What is the electron affinity of zinc? It is zero or negative, since the atom doesn't bind an extra electron.

Iron's electron affinity is 0.15 eV.